Simulation summary

| Crystal | Symmetry | Case | Method | Enthalpy of formation [eV/atom] | observed |
|---|---|---|---|---|---|
| γ-CsPbI3 | Pnma | - | r²SCAN+rVV10 | -1.17 | formation enthalpy -538.9 kJ/mol (solution calorimetry in DMSO) |
| Mn2Al3Si3O11(OH)3 | P21/m | - | PBE+U | -2.67 | - |
| orthorhombic B6 Cr2 La1 | Immm, orthorhombic | - | DFT (r2SCAN) | -0.51 | - |
| CaMg2Ga2N4 | Cm | - | PET-OMat-S (machine-learned potential) | -0.69 | - |
| rhombohedral As2 Se1 Te2 | R-3m, rhombohedral | - | DFT (LDA) | -0.07 | - |
| hexagonal Au2 Y1 Zn3 | P6/mmm, hexagonal | - | SevenNet-l3i5 (machine-learned potential) | -0.50 | - |
| orthorhombic Au4 In9 La11 | Cmmm, orthorhombic | - | DFT (r2SCAN) | -0.76 | - |
| cubic Ir1 Li1 Nb1 Tl1 | F-43m, cubic | - | DFT (PBEsol) | -0.20 | - |
| orthorhombic Au2 Hf1 Pd1 | Pmmn, orthorhombic | - | DFT (r2SCAN) | -0.65 | - |
| trigonal Ba2 Pt1 Sn6 | P-3m1, trigonal | - | DFT (r2SCAN) | -0.58 | - |
| triclinic Au3 Fe1 Pd2 | P-1, triclinic | - | DFT (r2SCAN) | -0.08 | - |
| Ga2SBr2 | P21/m | - | r²SCAN+rVV10 | -0.72 | - |
| tetragonal Ag1 Al1 Cd2 S4 | I-42m, tetragonal | - | r²SCAN+D3(BJ)-ATM | -0.91 | - |
| monoclinic Na2 Nd1 S4 Sm1 | P2/m, monoclinic | - | DFT (r2SCAN) | -2.10 | - |
| Hf$_{x}$Mg$_{1-x}$Rh (x = 0.5) | Pm-3m, cubic | random substitutional alloy | DFT (r2SCAN) | -0.87 | - |
| cubic Ga6 In1 Y12 | Im-3, cubic | - | DFT (r2SCAN) | -0.50 | - |
| TaPt | P4/mmm | - | RPA@r²SCAN | -0.67 | - |
| monoclinic Cl5 Cu1 K4 | C2/m, monoclinic | - | DFT (r2SCAN) | -1.88 | - |
| tetragonal Ba2 Bi2 O1 Sr2 | I4/mmm, tetragonal | - | MACE-MPA-0 (machine-learned potential) | -1.40 | - |
| Remeika phase Pr$_{3}$Co$_{4}$Sn$_{13}$ | - | - | DFT (r2SCAN) | -0.28 | - |
| hexagonal Cu1 In1 Sm1 | P-62m, hexagonal | - | DFT (r2SCAN) | -0.49 | - |
| trigonal La1 O6 Te1 Y1 | P-31c, trigonal | - | DFT (r2SCAN) | -2.68 | - |
| MgGa2SiN4 | R-3 | - | DFT (r2SCAN) | -0.67 | - |
| monoclinic zinc diarsenide | - | - | LAK | -0.26 | formation enthalpy -73.61 kJ/mol, or -0.2543 eV/atom (emf of a molten-salt cell) |